Values from experiment

- AmB6 (Pm-3m, 7 atoms per cell, single crystal, X-ray diffraction): volume of the unit cell (measured) 70 Å³
- ScAuGe (P63mc, Z = 2, X-ray diffraction): volume of the unit cell (measured) 110 Å³
- GaNi (Pm-3m, Z = 1, diffraction): volume of the unit cell (measured) 24 Å³
- SiC (hexagonal (listed as wurtzite), P63mc, Z = 6): volume of the unit cell (measured) 124 Å³